Calculated properties

| formula | symmetry | system | theory | remark | result | experiment |
|---|---|---|---|---|---|---|
| CaIrSi3 | I4mm | (001) surface, ending in half a plane of Ca over Si | DFT (r2SCAN) | - | vacuum work function 3.1 eV | - |
| SrZn2Bi2 | Fmmm, #69 | - | r2SCAN+rVV10 | - | mean atomic volume 27 Å³/atom | - |
| CsCl-type HoZn | - | - | DFT (r2SCAN) | - | E_form -0.4 eV/atom | - |
| Al4CO4 | Cmc2_1, #36 | O vacancy defect, site at 0 0.2 0.84, multiplicity 4, Wyckoff letter a | DD-RSH-CAM | - | trap level E_t − E_v (2+/+) 2.98 eV; trap depth E_c − E_t (2+/+) 3.73 eV; trap level E_t − E_v (+/0) 3.26 eV; trap depth E_c − E_t (+/0) 3.46 eV; trap level E_t − E_v (0/−) 6.23 eV; trap depth E_c − E_t (0/−) 0.49 eV | - |
| PtSbAs | P2_13, #198 | - | DFT (r2SCAN) | - | a 6.261 Å; density ρ 10.60 g/cm3; mean nearest-neighbour (NN) spacing 2.573 Å; separation of the closest pair of atoms 2.555 Å | - |
| CoGeO3 | C2/c, #15 | - | r2SCAN+U | - | Néel temperature 31 K; mean-field transition temperature T_MF 49 K; Θ_CW 18 K; magnon band width 16 meV; fastest spin-wave speed 1.9 km s⁻¹; magnon velocity (minimum) 0.67 km s⁻¹ | Néel temperature = 33.5 K (roughly, by magnetic susceptibility, on a single crystal), Curie-Weiss temperature = -14 K (monoclinic) |
| Y6BiSb2As3 | C2/m, #12 | - | r2SCAN+rVV10 | - | occupied Sb 5s band centre relative to E_F -9.06 eV; Sb 5p orbital occupancy per atom 3.9; occupied Sb 5p band centre relative to E_F -2.14 eV; As 4s orbital occupancy per atom 1.5; occupied As 4s band centre relative to E_F -10.65 eV; As 4p orbital occupancy per atom 4.0 | - |
| CoMnCr4S8 | F-43m | - | DFT (r2SCAN) | - | μ_Co -2.30 Bohr magnetons; μ_Mn 4.08 Bohr magnetons; μ_Cr 2.80 Bohr magnetons | - |
| Mg4P6N12S | I-43m, #217 | - | DFT (r2SCAN) | - | shortest P–N distance 1.63 Å; shortest Mg–N distance 2.07 Å; shortest Mg–S distance 2.46 Å | - |
| RuPtO4 | Cmmm, #65 | at 4 GPa | DFT (PBEsol) | - | lowest q = 0 optical phonon frequency ν_opt (minus sign if imaginary) 72.48 cm⁻¹ | - |
| RbK3Na2Cl6 | C2/m, #12 | - | r2SCAN+rVV10 | - | E_form -2.2 eV/atom | - |
| ThSi2-type YSi2 | I4_1/amd, #141 | - | r2SCAN+SOC | - | density of states within about 0.2 eV of the Fermi energy 0.402 states/eV per atom | - |
| BaBi4O6Cl2 | I4/mmm, #139 | - | r2SCAN+rVV10 | - | modulus of rigidity 30.1 GPa; Young's modulus (Y) 76.1 GPa; ν 0.27; density ρ 7.80 g/cm3; bulk modulus 46.0 GPa; A^U 1.5 | - |
| Ba2In2O5 | P21/c | - | DFT (PBEsol) | - | median optical transition energy E_med 7.322 eV | - |
| TiNb3VTe2Se6 | P63/mmc | - | DFT (PBEsol) | - | mean atomic volume 20 Å³/atom | - |
| Mg2ScHf3N6 | C2/m, #12 | - | DFT (r2SCAN) | - | D(E_F) with spin-orbit interaction 0.11 per eV per atom; cohesive energy including spin-orbit coupling 6.33 eV/atom | - |
| ZnTe | - | Ta-for-Zn substitution | DD-RSH-CAM | - | zero-phonon line (ZPL) for hole capture at q = 0 1.83 eV; relaxation energy E_rel (hole capture, initial charge 0) 0.26 eV; mean phonon energy of the q → q + 1 hole-capture transition with q = 0 16 meV; Huang–Rhys factor (lower bound) for hole capture in the 0 charge state 16.7; classical barrier height E_b for nonradiative h⁺ capture at q = 0 2.33 eV; luminescence band maximum for radiative capture of a hole by the defect with charge 0 1.57 eV | - |
| Nb3Rh/GaAs(110) interface | - | - | r2SCAN with HSE06 band edges | this method failed its lab check | φ_Bn 0.51 eV; φ_Bp 0.72 eV | - |
| NbPtGa | F-43m | - | DFT (PBEsol) | without LO-TO splitting | highest-frequency Γ mode without LO–TO splitting 215 cm⁻¹ | - |
| KInS | Cmcm, #63 | - | DFT (PBEsol) | - | lowest q = 0 optical phonon frequency ν_opt (minus sign if imaginary) 54.93 cm⁻¹ | - |
| Ni3B7O13I | F-43c | - | r2SCAN+U and HSE06 | - | band center of the strongest IR absorption 973 cm⁻¹; intensity of the strongest IR band 10132 km/mol; total IR intensity 21624 km/mol; ω_LO,max 1245 cm⁻¹ | - |
| CaBi2ZrO6 | R3 | - | r2SCAN+D3(BJ) | - | lowest q = 0 optical phonon frequency ν_opt (minus sign if imaginary) 75.18 cm⁻¹; one-third of the trace of the high-frequency dielectric tensor 5.163; n_∞ (orientational average) 2.272; extraordinary minus ordinary refractive index -0.070 | - |
| LaNi2Cu10 | Fmmm, #69 | - | DFT (r2SCAN) | - | main component V_zz of the EFG tensor at La -1.46 ×10²¹ V/m²; electric field gradient asymmetry η at the lanthanum nucleus 0.45; magnitude of the La quadrupole coupling constant 7.26 MHz; highest NQR transition frequency for La 1.52 MHz; main component V_zz of the EFG tensor at Ni 3.31 ×10²¹ V/m²; electric field gradient asymmetry η at the nickel nucleus 0.86 | - |
| Ca3IrO6 | P2_1/c, #14 | for T = 300 K | DFT (r2SCAN) | - | lattice thermal conductivity κ_L of an individual 100 nm crystallite along the a axis 2.2 W m-1 K-1; b-axis κ_ph within one 100 nm crystallite 2.4 W m-1 K-1; c-axis lattice thermal conductivity of a single 100 nm grain 2.5 W m-1 K-1 | - |
| RhCu | R-3m, #166 | - | r2SCAN+SOC | - | spin contribution to the magnetization 0.19 T | - |
| KVO2Cl | P2_1/m, #11 | - | hybrid DFT (HSE06) | - | magnitude of the largest V magnetic moment within atomic spheres 0.71 Bohr magnetons | - |
| PdPtBr6 | R-3, #148 | - | PET-OMat-S (machine-learned potential) | - | lowest q = 0 optical phonon frequency ν_opt (minus sign if imaginary) 44.02 cm⁻¹ | - |
| Ba4SbICl4 | Cm, #8 | - | DFT (PBEsol) | doubtful: differences from other cells or methods may come from unequal k-meshes, smearings or other settings | one-third of the trace of the high-frequency dielectric tensor 4.368 | - |
| LiScPu2O8 | Cmmm, #65 | - | DFT (r2SCAN) | - | magnetic moment per atom 0.0 μB per atom | - |
| BaSrCuGe | R3m, #160 | - | r2SCAN+rVV10 | - | modulus of rigidity 8.7 GPa; Young's modulus (Y) 22.9 GPa; ν 0.31; density ρ 4.33 g/cm3; bulk modulus 20.1 GPa; A^U 11 | - |
| Hg4BeS5 | I-4 | - | DFT (r2SCAN) | - | computed direct band gap 0.60 eV | - |
| TaNb2B4 | Immm | - | DFT (r2SCAN) | - | Ta 5d orbital occupancy per atom 3.9; occupied Ta 5d band centre relative to E_F -4.61 eV; Nb 4d orbital occupancy per atom 4.1; occupied Nb 4d band centre relative to E_F -3.47 eV; B 2p orbital occupancy per atom 2.5; occupied B 2p band centre relative to E_F -5.50 eV | - |